DFT results

## K2PdBi2 (space group Cmcm, no. 63)
hybrid DFT (HSE06) results
calculated least direct gap: 0.85 eV
calculated band gap with spin-orbit coupling: 0.49 eV
calculated least direct gap with spin-orbit coupling: 1.01 eV

## barium tungsten oxide-II, free holes
r²SCAN with spin–orbit coupling results
remark: The holes are so heavy that they may hop rather than move in bands, which the calculation assumes
Seebeck coefficient at 300 K (doping 1e+18 per cm³): 670 μV/K
Seebeck coefficient at 300 K (doping 1e+19 per cm³): 472 μV/K
Seebeck coefficient at 300 K (doping 1e+20 per cm³): 278 μV/K
Seebeck coefficient at 300 K (doping 1e+21 per cm³): 109 μV/K

## Ba3(UO2)2(As2O7)(AsO4)2 (space group C2/c, no. 15)
hybrid DFT (HSE06) results
calculated band gap: 4.52 eV

## MgHf3N4 (space group Pm-3m, no. 221)
DFT (r2SCAN) results
strongest Raman line efficiency: 0 ×10⁻⁹ per cm per sr
total Raman efficiency: 0 ×10⁻⁹ per cm per sr

## Sr3Bi2Se6 (space group R-3m, no. 166)
hybrid DFT (HSE06) results
calculated layer band gap: 1.85 eV

## C14H20O2 (space group P21/c, no. 14)
r²SCAN+rVV10 shifted to the HSE06 gap results
onset of direct absorption at 1 per μm: 3.97 eV
calculated onset above band gap: 1.00 eV
onset of direct absorption at 10 per μm: 4.37 eV
direct absorption at 589 nm: 0.00 per μm
efficiency of an ideal solar cell 0.5 μm thick by direct absorption: 0.8 %

## triclinic Chevrel phase EuMo6S8
DFT (r2SCAN) results
density: 5.78 g/cm³

## InRhF6 (space group R-3)
DFT (r2SCAN) results
nearest neighbours (Rh–F): 1.98 Å
nearest neighbours (In–F): 2.08 Å

## CsPb3Cl7 (space group C2/m, no. 12)
hybrid DFT (HSE06) results
calculated least direct gap: 4.19 eV
calculated band gap with spin-orbit coupling: 3.49 eV
calculated least direct gap with spin-orbit coupling: 3.60 eV

## ordered Ga0.25Al0.75N (space group R3m, no. 160), +2% biaxial strain in the (0001) plane
hybrid DFT (HSE06) results
calculated band gap: 4.28 eV
measured: Ga0.25Al0.75N (alloy, wurtzite, P63mc): band gap 5.25 eV (film, 300 K, deep-UV photoluminescence)

## PtSnSe3 (space group Pnma)
r²SCAN+rVV10 results
net magnetic moment: 0.00 μB/atom

## 1L WSSe (S side down) supported on tin(100)
r²SCAN+rVV10 with HSE06 band edges results
remark: this method failed a lab check: a barrier's change between two contacts, against spectra
electron barrier: 0.435 eV
hole barrier: 1.49 eV

## BaZn(CO3)F2 (space group P63/m, no. 176)
HSE06 with spin–orbit coupling results
mean electron effective mass: 0.54 m_e

## P63/mmc TlInS2(10-14) on Fd-3m Si(111), fit 3
r²SCAN+rVV10 results
shortest distance across: 2.15 Å

## BaMg(TeO3)2 (space group R-3, no. 148)
DFT (r2SCAN) results
volume: 16.6 Å³/atom

## K2RaU2O7 (space group I4/mmm)
hybrid DFT (HSE06) results
calculated least direct gap: 3.79 eV